Calculated properties

| compound | symmetry | system | theory | remark | result | experiment |
|---|---|---|---|---|---|---|
| LaTiN2 | P4/nmm | double counting: following, bands: pbesol, kelvin: 600 | PBEsol+DMFT at 600 K, paramagnetic | - | PM-state E_gap (DMFT) 0.0 eV; DMFT mass enhancement 1.00; coefficient of the T-linear electronic heat capacity per formula unit in DMFT 2.7 mJ/(mol K²); largest long-lived local moment along one axis in paramagnetic DMFT 0.10 μB; largest equal-time local moment ⟨m_z²⟩^(1/2) from dynamical mean-field theory (DMFT) 1.35 μB | - |
| Tm2Rh3Ge5 | C2/c | - | DFT (r2SCAN) | metallic, and in good metals electrons carry most of the heat | K/μ 4.68; longitudinal acoustic velocity 4.33 km s⁻¹; sound velocity vT (shear mode) 1.76 km s⁻¹; Debye-averaged speed of sound 2.00 km s⁻¹; Debye temperature 229 K; theoretical minimum κL 0.65 W/(m K) | - |
| Li2SnS3 | C2/c | - | hybrid DFT (HSE06) | - | calculated energy band gap 2.3 eV | band gap = 2.38 eV (monoclinic) |
| CoGa(110) [Pm-3m] on top of magnesium pyrovanadate (001) [P-1] | - | - | r²SCAN+rVV10 | - | shortest film–substrate distance 1.98 Å; interface dipole potential 0.51 eV | - |
| Zr2InN(0001) [P63/mmc] on top of CaO2H2(0001) [P-3m1] | - | - | r²SCAN+rVV10 | - | shortest film–substrate distance 2.23 Å; interface dipole potential 3.43 eV | - |
| rhombohedral Y2Fe17 | R-3m | - | DFT (r2SCAN) | - | shear modulus 73 GPa; E-modulus 187 GPa | - |
| InTaF6 | Fm-3m | - | DFT (r2SCAN) | - | EFG tensor eigenvalue Vzz for In 0.00 ×10²¹ V/m²; EFG tensor eigenvalue Vzz for Ta 0.00 ×10²¹ V/m²; EFG tensor eigenvalue Vzz for F 4.86 ×10²¹ V/m²; fluorine electric field gradient (EFG) asymmetry parameter 0.00 | - |
| Fe2Pd2Pt | Immm | - | DFT (r2SCAN) | - | partial DOS of Fe 3d states at EF per eV and Fe atom 0.81; partial DOS of Pd 4d states at EF per eV and Pd atom 0.31; partial DOS of Pt 5d states at EF per eV and Pt atom 0.26 | - |
| Ag2CuSbSe4 | I-4 | - | DFT (PBEsol) | - | polycrystalline shear modulus in the Voigt-Reuss-Hill approximation 14.58 GPa; Hill-averaged Young's modulus 40.40 GPa; second-order elastic constant C11 71.78 GPa; second-order elastic constant C12 55.06 GPa; second-order elastic constant C13 52.72 GPa; second-order elastic constant C33 67.19 GPa | - |
| LaLuO3 (lanthanum lutetium oxide) | Pnma | under biaxial strain of +2% in the (001) plane | hybrid DFT (HSE06) | - | calculated minimum direct band gap 6.305 eV | LaLuO3 (Pnma): optical gap = 5.6 eV (at an unstated temperature, on a single crystal) |
| Y3Mg4Au4 | Immm | - | DFT (r2SCAN) | - | ε2 at 0.5 eV excluding the intraband (Drude) term 72; ε2 at 0.75 eV excluding the intraband (Drude) term 49; ε2 at 1 eV excluding the intraband (Drude) term 36; ε2 at 1.25 eV excluding the intraband (Drude) term 28; ε2 at 1.5 eV excluding the intraband (Drude) term 23; ε2 at 2 eV excluding the intraband (Drude) term 15 | - |
| IrGe(101) [Pnma] on top of beryllium oxide (10-10) [P63mc] | - | - | r²SCAN+rVV10 | - | shortest film–substrate distance 2.00 Å; interface dipole potential 1.03 eV | - |
| Hg5O4Br2 | Ibam | - | DFT (r2SCAN) | - | rate of change of the band gap with pressure -14.9 meV/GPa; calculated ∂Eg/∂(ln V) 0.77 eV; modulus of hydrostatic compression 51.7 GPa | - |
| CaMgAsBr | R-3m | - | r²SCAN+rVV10 | - | elastic stiffness C11 78.6 GPa; elastic stiffness C12 26.2 GPa; elastic stiffness C13 13.7 GPa; elastic stiffness C33 32.5 GPa; elastic stiffness C44 12.4 GPa; elastic stiffness C14 -0.8 GPa | - |
| hexagonal zinc selenide | - | F_{Se} | DD-RSH-CAM | - | (1+/1−) level relative to the valence band maximum 2.46 eV; (1+/1−) level's depth below the conduction band minimum 0.66 eV | - |
| Hf3Mn8Ga | P3m1 | - | DFT (r2SCAN) | - | number of electrons in occupied 4p states per Ga atom 2.8; normalized first moment of the occupied Ga 4p projected density of states about EF -3.17 eV | - |
| fcc gold | - | - | PBEsol + spin-orbit coupling | - | Fermi-surface rms of the electron group velocity 1.27 ×10⁶ m/s; Allen–Dynes logarithmically averaged phonon energy 8.9 meV; λ-weighted rms phonon frequency √⟨ω²⟩ 10 meV; electron-phonon coupling constant λ times mean square phonon energy 20 meV²; phonon energy at which the cumulative electron-phonon coupling λ(ω) reaches half its total 9.3 meV; phonon cutoff energy 19 meV | - |
| Sc2Cu3Ga | Fmmm | - | DFT (r2SCAN) | - | CIELAB lightness L* 78; CIE a* 8; b* 9; colour coordinate C* (CIELAB) 12 | - |
| C13H9Cl2N5O2S | P-1 | - | r²SCAN+rVV10 | - | cell volume per atom 11 Å³/atom | - |
| ScNi6B4 | I-42m | - | DFT (r2SCAN) | - | σ_abs/V for a small spherical nanoparticle in water at λ = 400–700 nm 17 μm²/μm³; σ_abs/V for a small spherical nanoparticle in water at λ = 700–1350 nm 4.2 μm²/μm³ | - |
| Rb2Mo3As3 | P-6m2 | - | r²SCAN+rVV10 | metallic, and in good metals electrons carry most of the heat | K/μ 1.67; longitudinal acoustic velocity 3.72 km s⁻¹; sound velocity vT (shear mode) 2.15 km s⁻¹; Debye-averaged speed of sound 2.38 km s⁻¹; Debye temperature 240 K; theoretical minimum κL 0.51 W/(m K) | - |
| ZnAlAsSe | R3m | - | DFT (r2SCAN) | - | root mean square atomic displacement (Se, ∥ c, 298 K) 0.086 Å; rms thermal displacement of Se atoms normal to the c axis at 298 K 0.095 Å | - |
| KNd2CuS4 | Cmcm | - | hybrid DFT (HSE06) | - | high-frequency relative permittivity 5.47; refractive index 2.34; birefringence magnitude 0.198; sub-gap reflectivity R 0.161; αe 28.2 Å³ per formula unit | - |
| Ag2CdSnS4 | I-42m | V_{Cd} | hybrid DFT (HSE06) | further charges may be stable | (0/2−) level relative to the valence band maximum 0.62 eV; (0/2−) level's depth below the conduction band minimum 0.69 eV | - |
| WRh5Ir4 | P1 | - | DFT (r2SCAN) | - | E_form -0.1 eV/atom | - |
| EuInCl3 | Cmcm | - | r²SCAN+rVV10 | - | conduction-band effective mass 0.49 m_0 | - |
| LuNiC2 | Amm2 | - | DFT (r2SCAN) | - | R at λ = 450 nm 33 %; R at λ = 550 nm 41 %; R at λ = 633 nm 44 %; R at λ = 650 nm 44 % | - |
| Sn7GeO16 | Immm | at 300 K | DFT (r2SCAN) | - | heat-carrier mean free path (median) 75 nm; median heat-carrier speed 3.6 km s⁻¹; median lifetime of heat-carrying phonons 19 ps | - |
| NiCu | Pnma | - | r²SCAN + spin-orbit coupling | - | magnetization due to electron spin 0.26 T | - |
| ordered SnTe0.2S0.8 | C2/m | - | HSE06 + spin-orbit coupling | - | Seebeck coefficient S of the undoped material at 600 K along the principal axis of lowest conductivity -21 uV/K; Seebeck coefficient S of the undoped material at 900 K along the principal axis of lowest conductivity -16 uV/K | - |
| TiWC | I41md | - | DFT-LDA | doubtful: it includes the strain energy of another functional's geometry | E_form -0.5 eV/atom | - |
| ScTl2InCl6 | R3 | +3% [1-100] uniaxial strain, lateral dimensions fixed | DFT (PBEsol) | - | lowest zone-center optical phonon frequency (negative if imaginary) 31.04 cm⁻¹; relative permittivity εr (electronic contribution, averaged over directions) 3.965; directionally averaged long-wavelength refractive index 1.991 | - |